crystal & symmetry & method & remark & result \\
\hline
CeZnGeO & P4/nmm & r2SCAN meta-GGA & One compound that might be among its lowest competing phases, Ce16O27 (from the Materials Project, space group P1, with 86 atoms in its primitive cell), went uncalculated, so the energy above the hull may be too low & energy above hull 0.0 meV/atom \\
Li₂MgPdF₆ & P1 & r2SCAN meta-GGA & - & energy above hull 71 meV/atom; cohesive energy 4.20 eV/atom; density 3.80 g/cm³ \\
SrNpVO6 & P312 & r2SCAN+U & - & energy above hull 133 meV/atom; density 5.97 g/cm³ \\
KAlTi₂O₆ & C2/c & r2SCAN meta-GGA & - & energy above hull 57 meV/atom; cohesive energy 6.20 eV/atom; density 2.90 g/cm³ \\
Na₆O(SO₄)₂ & Fm3̄m & r2SCAN meta-GGA & - & energy above hull 0.0 meV/atom; cohesive energy 4.11 eV/atom; density 2.58 g/cm³ \\
Rb₂Zn₂Si₈O₁₉ & C2 & r2SCAN meta-GGA & - & energy above hull 1 meV/atom; cohesive energy 5.88 eV/atom; density 3.23 g/cm³ \\
CoSc₆I₁₀ & P1̄ & r2SCAN+rVV10 & - & energy above hull 10 meV/atom; cohesive energy 3.87 eV/atom; density 4.87 g/cm³; formation energy with spin-orbit coupling -1.217 eV/atom \\
TlCaFeBr₅ & C2/c & r2SCAN+U+rVV10 & - & energy above hull 63 meV/atom; density 4.38 g/cm³; formation energy with spin-orbit coupling -1.341 eV/atom \\